First-principles data

| Compound | Symmetry | experimental value | Theory | Remark | Result |
|---|---|---|---|---|---|
| Ag(100) (Fm3̄m) on a KHgF₃(100) (Pm3̄m) substrate | - | - | r2SCAN+rVV10 | this method failed a lab check: work of separation | interfacial work of separation 1.58 J/m² |
| K1 S2 Sm1 | R3̄m | volume = 26.78 Å³/atom (293 K, diffraction) | SCAN+rVV10 | - | mean atomic volume 26.7 Å3/atom |